When CuI (P63mc) is measured, the volume is 28.51 Å³/atom (diffraction).
Q: What does PW91 give for wurtzite CuI?
A: The mean atomic volume is 28.3 Å³ per atom.